Ba₃Ga₃Ge₂SbO₁₄ (P321)
functional: SevenNet-l3i5+D3(BJ) (machine-learned potential)
cell volume per atom: 14.9 Å3/atom

Sn₆Se₅S (P-62m)
functional: MACE-MPA-0 (machine-learned potential)
cell volume per atom: 27.6 Å3/atom

MgMn₄Ga₃ (R-3m)
functional: PET-OMat-S (machine-learned potential)
cell volume per atom: 14.0 Å3/atom

Pb₆CdSe₇ (I4/mmm), -1% biaxial strain in the (110) plane
functional: HSE06
cell volume per atom: 28.2 Å3/atom

PaBC (Cmcm)
functional: r2SCAN
cell volume per atom: 12.8 Å3/atom

Sr₂Pt₃AgGe₄ (P-4m2)
functional: r2SCAN
cell volume per atom: 20.1 Å3/atom

NaV2S2O (P4/mmm)
functional: HSE06
cell volume per atom: 17.3 Å3/atom

Nb₂V₃Ni (R-3m)
functional: r2SCAN+rVV10
cell volume per atom: 14.4 Å3/atom

GeOF₂ (C2/c)
functional: HSE06
cell volume per atom: 11.0 Å3/atom

MgZn₃S₂Te₂ (R3m)
functional: PET-OMAD-S (machine-learned potential)
cell volume per atom: 24.4 Å3/atom

Rb₂PdBrCl₃ (Amm2)
functional: r2SCAN+rVV10
cell volume per atom: 32.3 Å3/atom

TaNbN₂ (Pmma), 3 + 3 superlattice
functional: PET-OMat-S (machine-learned potential)
cell volume per atom: 10.8 Å3/atom

Li₄CuNBrCl (Imm2), +1% biaxial strain in the (010) plane
functional: r2SCAN
cell volume per atom: 16.6 Å3/atom

InPS₄ (I-4)
functional: HSE06
cell volume per atom: 25.4 Å3/atom
experimental value: volume = 23.87 Å³/atom (diffraction)

Rh₅(BF₄)F₁₄ (P-1)
functional: r2SCAN
cell volume per atom: 11.7 Å3/atom

Al₆BP₇ (R3m)
functional: PBEsol
cell volume per atom: 19.2 Å3/atom